Computed values

Calculations on sodium strontium ruthenium oxide (NaSr3RuO6) in R-3c with r²SCAN yield a vibrational entropy (50 K) of 14 J/(mol K), a vibrational entropy (100 K) of 62 J/(mol K), a vibrational entropy (200 K) of 164 J/(mol K), a vibrational entropy (298 K) of 248 J/(mol K), a vibrational entropy (600 K) of 420 J/(mol K) and a vibrational entropy (1000 K) of 556 J/(mol K).
Calculations on intermetallic CaZn6Ga6 in Immm with r²SCAN yield an energy above hull of 91 meV/atom, a cohesive energy of 2.24 eV/atom, a states at Fermi level of 0.25 per eV per atom, an unenhanced Sommerfeld coefficient of 7.8 mJ/(mol K²) and a density of 6.49 g/cm³.
With r2SCAN, quasi-harmonic to first order, at constant pressure, with the electrons' part, if any, we obtain for aluminum rhodium oxide (AlRhO3) in R3m a heat capacity at constant pressure at 300 K by r2SCAN of 84.0 J/(mol K).
Calculations on intermetallic Co4NiAl3 in P4mm (+2.25% [001]/[100] shear strain) with PBEsol+DMFT yield an electronic heat capacity coefficient γ of 158.16 mJ/(mol K²).
Calculations on hafnium oxide (HfO2) in C2/m with r²SCAN yield a lowest optical phonon at the zone centre (negative if imaginary) of 79.00 cm⁻¹, a mean Grüneisen parameter at 300 K of 0.274, a heat capacity at constant pressure at 300 K of 57.30 J/(mol K) and an entropy at 298.15 K of 61.65 J/(mol K). When HfO2 (P21/c) is measured, the heat capacity is 60.3 J/(mol K) (298.15 K, evaluated compilation). When HfO2 (phase not stated) is measured, the standard entropy is 59.44 J/(mol K) (298 K).
Calculations on Pt3Zn5Sn2 in P63/mmc with PET-MAD, harmonic, at constant volume, on a structure that the potential relaxed and DFT didn't yield a harmonic heat capacity at 298 K by a learned potential of 241 J/(mol K).
With r²SCAN, we obtain for intermetallic Zr2Ni4InAl in P-3m1 an energy above hull of 30 meV/atom, a cohesive energy of 5.01 eV/atom, a states at Fermi level of 0.64 per eV per atom, an unenhanced Sommerfeld coefficient of 12.00 mJ/(mol K²) and a density of 7.63 g/cm³.
Calculations on yttrium magnesium sulfide (Y6MgS8) in Fm-3m with r²SCAN yield an energy above hull of 0.0 meV/atom, a cohesive energy of 5.60 eV/atom, a states at Fermi level of 0.27 per eV per atom, an unenhanced Sommerfeld coefficient of 9.4 mJ/(mol K²) and a density of 4.07 g/cm³.
Calculations on manganese scandium indium sulfide (MnScInS4) in Imma with r²SCAN yield an isochoric heat capacity (50 K) of 41.3 J/(mol K), an isochoric heat capacity (100 K) of 95.2 J/(mol K), an isochoric heat capacity (200 K) of 144.9 J/(mol K), an isochoric heat capacity (298 K) of 159.6 J/(mol K), an isochoric heat capacity (600 K) of 170.8 J/(mol K) and an isochoric heat capacity (1000 K) of 172.9 J/(mol K).
With PBEsol+DMFT, we obtain for the WC-type RuB (11-20) surface (5.7 Å slab) an electronic heat capacity coefficient γ of 3.168 mJ/(mol K²).
With r2SCAN+rVV10, we obtain for intermetallic PtSnBi3 in C2/m an energy above hull of 153 meV/atom, a cohesive energy of 3.54 eV/atom, a states at Fermi level of 0.29 per eV per atom, an unenhanced Sommerfeld coefficient of 3.45 mJ/(mol K²), a density of 10.93 g/cm³ and a formation energy with spin-orbit coupling of -0.048 eV/atom.
With r2SCAN+rVV10, we obtain for CsPdTe in C2/m a vibrational entropy (50 K) of 38.7 J/(mol K), a vibrational entropy (100 K) of 77.4 J/(mol K), a vibrational entropy (200 K) of 124.5 J/(mol K), a vibrational entropy (298 K) of 153.3 J/(mol K), a vibrational entropy (600 K) of 205.2 J/(mol K) and a vibrational entropy (1000 K) of 243.3 J/(mol K).